Formula & Space group & Functional & Result & expt. \\
\hline
Pb$_4$S$_3$Se & P4/mmm, no. 123 & PBEsol & lowest optical phonon at the zone centre (negative if imaginary) 30.16 cm⁻¹; mean linear thermal expansion coefficient at 300 K 20.41 10⁻⁶/K; thermal expansion coefficient across the c axis at 300 K 17.38 10⁻⁶/K; thermal expansion coefficient along the c axis at 300 K 26.47 10⁻⁶/K; mean Grüneisen parameter at 300 K 2.346; heat capacity at constant pressure at 300 K 202.48 J/(mol K) & - \\
Cu$_2$CdSiS$_4$ & I$\bar{4}$2m, no. 121 & PET-OMAD-S (machine-learned potential) & lowest optical phonon at the zone centre (negative if imaginary) 61.02 cm⁻¹; mean linear thermal expansion coefficient at 300 K 6.405 10⁻⁶/K; mean Grüneisen parameter at 300 K 0.799; heat capacity at constant pressure at 300 K 177.36 J/(mol K); entropy at 298.15 K 241.20 J/(mol K) & - \\
Ca-La-Pd-Cu compound CaLaPdCu & F$\bar{4}$3m, no. 216 & PET-OMAD-S (machine-learned potential) & lowest optical phonon at the zone centre (negative if imaginary) 69.18 cm⁻¹; mean linear thermal expansion coefficient at 300 K 15.79 10⁻⁶/K; mean Grüneisen parameter at 300 K 1.529; heat capacity at constant pressure at 300 K 99.60 J/(mol K); entropy at 298.15 K 183.56 J/(mol K) & - \\
CZTS (Cu$_2$ZnSnS$_4$) & I$\bar{4}$2m, no. 121 & PET-OMAD-S (machine-learned potential) & lowest optical phonon at the zone centre (negative if imaginary) 72.77 cm⁻¹; mean linear thermal expansion coefficient at 300 K 7.426 10⁻⁶/K; mean Grüneisen parameter at 300 K 0.872; heat capacity at constant pressure at 300 K 183.36 J/(mol K); entropy at 298.15 K 257.04 J/(mol K) & Cu2ZnSnS4 (I-4): heat capacity = 190 J/(mol K) (polycrystal, 295 K, relaxation calorimetry) \\
AlB$_3$P$_2$Sb$_2$ & Cmm2, no. 35 & r2SCAN & lowest optical phonon at the zone centre (negative if imaginary) 110.5 cm⁻¹; heat capacity at constant pressure at 300 K 152.40 J/(mol K); entropy at 298.15 K 147.76 J/(mol K) & - \\
A15 Mo3Al & Pm-3n & PET-OMAD-S (machine-learned potential) & lowest optical phonon at the zone centre (negative if imaginary) 164.1 cm⁻¹; mean linear thermal expansion coefficient at 300 K 6.076 10⁻⁶/K; mean Grüneisen parameter at 300 K 1.662; heat capacity at constant pressure at 300 K 90.12 J/(mol K); entropy at 298.15 K 99.52 J/(mol K) & linear thermal expansion coefficient = 8 10⁻⁶/K (approximate) \\
InAl$_2$P$_2$Sb & Cm, no. 8 & PBEsol & lowest optical phonon at the zone centre (negative if imaginary) 64.43 cm⁻¹; mean linear thermal expansion coefficient at 300 K 3.319 10⁻⁶/K; mean Grüneisen parameter at 300 K 0.454; heat capacity at constant pressure at 300 K 132.48 J/(mol K); entropy at 298.15 K 176.04 J/(mol K) & - \\
MoGe & P4/nmm & r2SCAN & lowest optical phonon at the zone centre (negative if imaginary) 161.9 cm⁻¹; mean linear thermal expansion coefficient at 300 K 7.979 10⁻⁶/K; mean Grüneisen parameter at 300 K 1.857; heat capacity at constant pressure at 300 K 47.46 J/(mol K); entropy at 298.15 K 57.92 J/(mol K) & - \\
mercury bismuth phosphide HgBiP & P3m1, no. 156 & PBEsol & lowest optical phonon at the zone centre (negative if imaginary) 64.55 cm⁻¹; mean linear thermal expansion coefficient at 300 K 21.35 10⁻⁶/K; mean Grüneisen parameter at 300 K 1.590; heat capacity at constant pressure at 300 K 75.54 J/(mol K); entropy at 298.15 K 145.77 J/(mol K) & - \\
Ca-Mg-Pb compound CaMgPb & Pnma, no. 62 & r2SCAN & lowest optical phonon at the zone centre (negative if imaginary) 50.27 cm⁻¹; mean linear thermal expansion coefficient at 300 K 17.21 10⁻⁶/K; mean Grüneisen parameter at 300 K 1.468; heat capacity at constant pressure at 300 K 73.56 J/(mol K); entropy at 298.15 K 116.82 J/(mol K) & - \\
V-Mo compound VMo$_2$ & I4/mmm, no. 139 & PBEsol & lowest optical phonon at the zone centre (negative if imaginary) 206.2 cm⁻¹; mean linear thermal expansion coefficient at 300 K 5.298 10⁻⁶/K; thermal expansion coefficient across the c axis at 300 K 5.156 10⁻⁶/K; thermal expansion coefficient along the c axis at 300 K 5.582 10⁻⁶/K; mean Grüneisen parameter at 300 K 1.533; heat capacity at constant pressure at 300 K 69.78 J/(mol K) & - \\
mercury phosphide HgP$_2$ & Pna2$_1$, no. 33 & PET-OMAD-S (machine-learned potential) & lowest optical phonon at the zone centre (negative if imaginary) 41.19 cm⁻¹; mean linear thermal expansion coefficient at 300 K 12.23 10⁻⁶/K; mean Grüneisen parameter at 300 K 1.397; heat capacity at constant pressure at 300 K 67.26 J/(mol K); entropy at 298.15 K 98.85 J/(mol K) & - \\
HfSiSe & P4/nmm & PET-OMAD-S (machine-learned potential) & lowest optical phonon at the zone centre (negative if imaginary) 91.24 cm⁻¹; mean linear thermal expansion coefficient at 300 K 9.578 10⁻⁶/K; mean Grüneisen parameter at 300 K 1.506; heat capacity at constant pressure at 300 K 69.57 J/(mol K); entropy at 298.15 K 89.22 J/(mol K) & - \\
Mg-Lu-Y-Al compound MgLuYAl & F$\bar{4}$3m, no. 216 & PET-OMAD-S (machine-learned potential) & lowest optical phonon at the zone centre (negative if imaginary) 120.9 cm⁻¹; mean linear thermal expansion coefficient at 300 K 13.18 10⁻⁶/K; mean Grüneisen parameter at 300 K 1.341; heat capacity at constant pressure at 300 K 95.76 J/(mol K); entropy at 298.15 K 143.92 J/(mol K) & - \\
Ag-Cu compound AgCu & P4/nmm, no. 129 & PBEsol & lowest optical phonon at the zone centre (negative if imaginary) 93.07 cm⁻¹; mean linear thermal expansion coefficient at 300 K 16.32 10⁻⁶/K; mean Grüneisen parameter at 300 K 2.336; heat capacity at constant pressure at 300 K 49.90 J/(mol K); entropy at 298.15 K 76.20 J/(mol K) & - \\
Al$_2$B$_3$N$_5$ & Imm2, no. 44 & PBEsol & lowest optical phonon at the zone centre (negative if imaginary) 246.0 cm⁻¹; mean linear thermal expansion coefficient at 300 K 2.622 10⁻⁶/K; mean Grüneisen parameter at 300 K 0.857; heat capacity at constant pressure at 300 K 119.9 J/(mol K); entropy at 298.15 K 68.67 J/(mol K) & - \\
B19 VPt & - & r2SCAN & lowest optical phonon at the zone centre (negative if imaginary) 83.36 cm⁻¹; mean linear thermal expansion coefficient at 300 K 8.655 10⁻⁶/K; mean Grüneisen parameter at 300 K 2.372; heat capacity at constant pressure at 300 K 49.14 J/(mol K); entropy at 298.15 K 65.76 J/(mol K) & - \\
barium gold phosphide Ba$_2$AuP & Fm$\bar{3}$m, no. 225 & PET-OMAD-S (machine-learned potential) & lowest optical phonon at the zone centre (negative if imaginary) 63.06 cm⁻¹; mean linear thermal expansion coefficient at 300 K 19.22 10⁻⁶/K; mean Grüneisen parameter at 300 K 1.730; heat capacity at constant pressure at 300 K 100.84 J/(mol K); entropy at 298.15 K 199.76 J/(mol K) & - \\
RhBiS & P213 & PET-OMAD-S (machine-learned potential) & lowest optical phonon at the zone centre (negative if imaginary) 74.23 cm⁻¹; mean linear thermal expansion coefficient at 300 K 9.337 10⁻⁶/K; mean Grüneisen parameter at 300 K 1.757; heat capacity at constant pressure at 300 K 70.17 J/(mol K); entropy at 298.15 K 94.56 J/(mol K) & - \\
cadmium diarsenide (CdAs$_2$) & I4$_1$22, no. 98 & PET-OMAD-S (machine-learned potential) & lowest optical phonon at the zone centre (negative if imaginary) 45.82 cm⁻¹; mean linear thermal expansion coefficient at 300 K 6.832 10⁻⁶/K; mean Grüneisen parameter at 300 K 0.512; heat capacity at constant pressure at 300 K 71.76 J/(mol K); entropy at 298.15 K 122.43 J/(mol K) & - \\